Calculated properties

We ran r²SCAN on Rh2O3(II)-type In₂O₃ and found that its shear modulus is 75.0 GPa, its Young's modulus is 198 GPa, its Poisson ratio is 0.32, its density is 7.47 g/cm³, its hydrostatic bulk modulus is 183 GPa and its universal anisotropy index is 0.08. Measurements on In2O3 (D5_3, Ia-3) find a density of 7.179 g/cm³. Measurements on In2O3 (Ia-3) find a bulk modulus of 194 GPa (powder, XRD equation of state). Measurements on In2O3 (phase not stated) find a Young's modulus of 160.03 GPa (film, 298 K, crystallised by plasma bombardment at -800 V bias, on glass, 30 nm indentation depth, nanoindentation).

When LiTiPtIn [#216] is calculated with r²SCAN, the shear modulus is 33 GPa and the Young's modulus is 90 GPa.

We ran r²SCAN on Sc₅PdIn₄ [#123] and found that its shear modulus is 35.5 GPa, its Young's modulus is 92.4 GPa, its Poisson ratio is 0.30, its density is 6.11 g/cm³, its hydrostatic bulk modulus is 77.2 GPa and its universal anisotropy index is 1.5.

We ran r²SCAN on VIr₂Al₈ [#71] and found that its shear modulus is 102 GPa, its Young's modulus is 251 GPa, its Poisson ratio is 0.22, its density is 6.58 g/cm³, its hydrostatic bulk modulus is 151 GPa and its universal anisotropy index is 0.11.